We ran r2SCAN on L12 ScPt3 [Pm-3m] and found that its energy above the convex hull is 0.0 meV/atom, its cohesive energy (E_coh) is 6.39 eV atom⁻¹, its Fermi-level density of states is 0.73 per eV per atom, its γ_band is 6.92 mJ/(mol K²), its calculated density is 16.63 g/cm^3 and its formation energy per atom including spin-orbit coupling is -1.087 eV atom⁻¹. Experiment gives it a formation enthalpy of -380 kJ/mol. We ran r2SCAN+rVV10 on a-C:H (58 at.% C and 42 at.% H, ρ = 2.461 g/cm³) (remark: a learned potential made the glass; the glass is under strong stress) and found that its vibrational entropy at 300 K is 0.398 k_B per atom and its E_ZPE is 244 meV/atom. When orthorhombic Mg₃Fe₂O₇ [Cmc2₁] is calculated with harmonic phonons in HSE06 (with PBEsol+U's Born charges), the HSE06 vibrational entropy S_vib at 298 K is 194 J/(mol K), the lattice heat capacity at 298 K from HSE06 harmonic phonons is 223 J/(mol K), the ω_upper/ω_lower of the lowest phonon gap (HSE06, 1 if none) is 1, the HSE06 hybrid-functional frequency of the top Gamma-point mode excluding the LO shift is 696 cm-1, the frequency of the most unstable phonon mode in HSE06 (negative, or 0 if all modes are stable) is 0 cm-1 and the lowest ω_opt(Γ) from HSE06 (< 0 if imaginary) is 101 cm-1. We ran PBEsol+DMFT on orthorhombic Ni₃Au₃Pd₂ [C222] and found that its γ is 117.60 mJ/(mol K²). When Ru2NiSn [P4/mmm] is calculated with PBEsol+DMFT, the γ is 9.116 mJ/(mol K²). When trigonal CaIn₂Ge₂ [P-3m1] is calculated with r2SCAN, the energy above the convex hull is 0.0 meV/atom, the cohesive energy (E_coh) is 3.30 eV atom⁻¹, the Fermi-level density of states is 0.09 per eV per atom, the γ_band is 1.05 mJ/(mol K²) and the calculated density is 5.50 g/cm^3. When rhombohedral Ag₂RhI₆ [R-3] is calculated with PBEsol+DMFT, the γ is 31.761 mJ/(mol K²). When monoclinic LiBa₂B₅O₁₀ [P2₁/m] is calculated with r2SCAN, the C_v(50 K) is 50 J/(mol K), the C_v(100 K) is 108 J/(mol K), the C_v(200 K) is 194 J/(mol K), the C_v(298 K) is 259 J/(mol K), the C_v(600 K) is 367 J/(mol K) and the C_v(1000 K) is 414 J/(mol K). We ran r2SCAN, quasi-harmonic to first order, at constant pressure, with the electrons' part, if any on rhombohedral RhBO₃ [R-3c] and found that its r2SCAN isobaric heat capacity at 300 K is 74.5 J/(mol K). When orthorhombic BaLu₂O₄ [Cmcm] is calculated with r2SCAN, the C_v(50 K) is 33.6 J/(mol K), the C_v(100 K) is 74.2 J/(mol K), the C_v(200 K) is 126.0 J/(mol K), the C_v(298 K) is 147.7 J/(mol K), the C_v(600 K) is 167.3 J/(mol K) and the C_v(1000 K) is 171.5 J/(mol K). We ran PBEsol on thortveitite-type scandium disilicate (Sc2Si2O7) and found that its average linear CTE at 300 K is 1.952 10⁻⁶/K, its mode-averaged Grüneisen parameter at T = 300 K is 0.397, its constant-pressure heat capacity at 300 K is 185.0 J/(mol K) and its S at 298.15 K is 165.1 J/(mol K). When it is measured, the linear thermal expansion coefficient is 5.37 10⁻⁶/K (ceramic, 298 to 1723 K). We ran r2SCAN on tetragonal Fe₃Co [P4/mmm] and found that its C_v(50 K) is 9.6 J/(mol K), its C_v(100 K) is 43.2 J/(mol K), its C_v(200 K) is 78.8 J/(mol K), its C_v(298 K) is 89.6 J/(mol K), its C_v(600 K) is 97.2 J/(mol K) and its C_v(1000 K) is 98.8 J/(mol K). We ran PBEsol+DMFT on tetragonal Nb₄CuSn [I422] (at the lattice parameters of Nb₄CuGa) and found that its γ is 9.930 mJ/(mol K²). We ran r2SCAN on triclinic Mg₄IrSn [P-1] and found that its energy above the convex hull is 92 meV/atom, its cohesive energy (E_coh) is 3.12 eV atom⁻¹, its Fermi-level density of states is 0.34 per eV per atom, its γ_band is 4.80 mJ/(mol K²), its calculated density is 5.14 g/cm^3 and its formation energy per atom including spin-orbit coupling is -0.251 eV atom⁻¹. When monoclinic NaBa₂Cu₃S₅ [C2/m] is calculated with r2SCAN, harmonic, at constant volume, the isochoric heat capacity at 298 K from r2SCAN harmonic lattice dynamics is 258 J/(mol K). We ran r2SCAN+U on CaLa7Mn8O24 [Pm] and found that its energy above the convex hull is 0.0 meV/atom, its Fermi-level density of states is 0.10 per eV per atom, its γ_band is 9.2 mJ/(mol K²) and its calculated density is 6.40 g/cm^3. When monoclinic HfMo₂Mn₉ [Cm] is calculated with r2SCAN, the energy above the convex hull is 170 meV/atom, the cohesive energy (E_coh) is 3.77 eV atom⁻¹, the Fermi-level density of states is 0.70 per eV per atom, the γ_band is 19.8 mJ/(mol K²), the calculated density is 8.56 g/cm^3 and the formation energy per atom including spin-orbit coupling is 0.121 eV atom⁻¹. We ran r2SCAN, harmonic, at constant volume on orthorhombic Sr₃Rh₂Sb₂ [Pbcm] and found that its isochoric heat capacity at 298 K from r2SCAN harmonic lattice dynamics is 170.1 J/(mol K). When monoclinic Hf₅C₄O [C2/m] is calculated with r2SCAN, the energy above the convex hull is 15 meV/atom, the cohesive energy (E_coh) is 7.98 eV atom⁻¹, the Fermi-level density of states is 0.22 per eV per atom, the γ_band is 5.1 mJ/(mol K²), the calculated density is 12.83 g/cm^3 and the formation energy per atom including spin-orbit coupling is -1.464 eV atom⁻¹. When a-Hf₂₂.₁Si₇.₅Y₄.₄O₆₅.₉ is calculated with r2SCAN+rVV10 (remark: a learned potential made the glass), the vibrational entropy at 300 K is 2.30 k_B per atom and the E_ZPE is 74.8 meV/atom. We ran PBEsol+DMFT on trigonal CsCrSO₆ [P312] and found that its γ is 44.289 mJ/(mol K²). We ran r2SCAN+rVV10 on a-Ti₂₈.₃Te₅O₆₆.₇ (remark: a learned potential made the glass) and found that its vibrational entropy at 300 K is 2.15 k_B per atom and its E_ZPE is 73.1 meV/atom. We ran PBEsol+DMFT on Co2HfGe2 [I4/mmm] and found that its γ is 9.945 mJ/(mol K²). We ran r2SCAN on cubic NbFeOsGa [F-43m] and found that its energy above the convex hull is 78 meV/atom, its cohesive energy (E_coh) is 5.71 eV atom⁻¹, its Fermi-level density of states is 0.66 per eV per atom, its γ_band is 6.28 mJ/(mol K²), its calculated density is 11.78 g/cm^3 and its formation energy per atom including spin-orbit coupling is -0.187 eV atom⁻¹. We ran r2SCAN on tetragonal La₂Ag₄ZnAl₃ [P-4m2] and found that its energy above the convex hull is 51 meV/atom, its cohesive energy (E_coh) is 3.50 eV atom⁻¹, its Fermi-level density of states is 0.71 per eV per atom, its γ_band is 16.8 mJ/(mol K²) and its calculated density is 6.67 g/cm^3. When tetragonal LiBe₂BO₄ [I-42m] is calculated with r2SCAN, harmonic, at constant volume, the isochoric heat capacity at 298 K from r2SCAN harmonic lattice dynamics is 100.8 J/(mol K). We ran r2SCAN on cubic ZrNi₄Ag [F-43m] and found that its energy above the convex hull is 0.0 meV/atom, its cohesive energy (E_coh) is 4.85 eV atom⁻¹, its Fermi-level density of states is 0.61 per eV per atom, its γ_band is 8.64 mJ/(mol K²) and its calculated density is 9.24 g/cm^3. When orthorhombic CrBON [Pmc2₁] is calculated with r2SCAN, the C_v(50 K) is 3.2 J/(mol K), the C_v(100 K) is 14.4 J/(mol K), the C_v(200 K) is 40.0 J/(mol K), the C_v(298 K) is 58.8 J/(mol K), the C_v(600 K) is 84.8 J/(mol K) and the C_v(1000 K) is 94.0 J/(mol K). We ran r2SCAN on SrNi2Cu [R-3m] and found that its energy above the convex hull is 25 meV/atom, its cohesive energy (E_coh) is 3.77 eV atom⁻¹, its Fermi-level density of states is 0.73 per eV per atom, its γ_band is 6.84 mJ/(mol K²) and its calculated density is 6.00 g/cm^3. We ran r2SCAN on monoclinic Fe₂C₂N₃H₃F₅ [C2/c] and found that its S_vib at 50 K is 22 J/(mol K), its S_vib at 100 K is 76 J/(mol K), its S_vib at 200 K is 178 J/(mol K), its S_vib at 298 K is 260 J/(mol K), its S_vib at 600 K is 440 J/(mol K) and its S_vib at 1000 K is 598 J/(mol K). When tetragonal La₂Ni₄CuSn₃ [P-4m2] is calculated with r2SCAN, the energy above the convex hull is 48 meV/atom, the cohesive energy (E_coh) is 4.46 eV atom⁻¹, the Fermi-level density of states is 0.68 per eV per atom, the γ_band is 16.0 mJ/(mol K²), the calculated density is 7.97 g/cm^3 and the formation energy per atom including spin-orbit coupling is -0.451 eV atom⁻¹. We ran r2SCAN+rVV10 on monoclinic TaV₂Se₆ [C2/m] and found that its energy above the convex hull is 16 meV/atom, its cohesive energy (E_coh) is 4.71 eV atom⁻¹, its Fermi-level density of states is 0.21 per eV per atom, its γ_band is 4.50 mJ/(mol K²), its calculated density is 6.33 g/cm^3 and its formation energy per atom including spin-orbit coupling is -0.889 eV atom⁻¹.